Simulation summary

| Crystal | Space group | System | experiment | Theory | Volume per atom [Å³/atom] |
|---|---|---|---|---|---|
| ordered Zr0.5Ti0.5S2 | P2/m | - | - | rev-vdW-DF2 | 20.6 |
| V6RuGa | P4/mmm | - | - | r2SCAN | 13.3 |
| stannite Cu2CdSnSe4 | I-42m | -1.2% biaxial strain in the (100) plane | unstrained Cu2CdSnSe4 (I-42m): volume 24.26 Å³/atom (diffraction) | r2SCAN | 24.3 |
| Ga3AsSb2 | Imm2 | - | - | LDA | 25.8 |
| PSO | I4/mmm | - | - | SevenNet-0 (machine-learned potential) | 11.3 |
| Ge5Si2C | P3m1 | +1.5% uniaxial strain along [11-20] | - | HSE06 | 19.5 |
| BaMoS4 | I41/a | +0.8% biaxial strain in the (001) plane | - | r2SCAN | 28.8 |
| WNBr3 | P-1 | - | - | r2SCAN+rVV10 | 27.6 |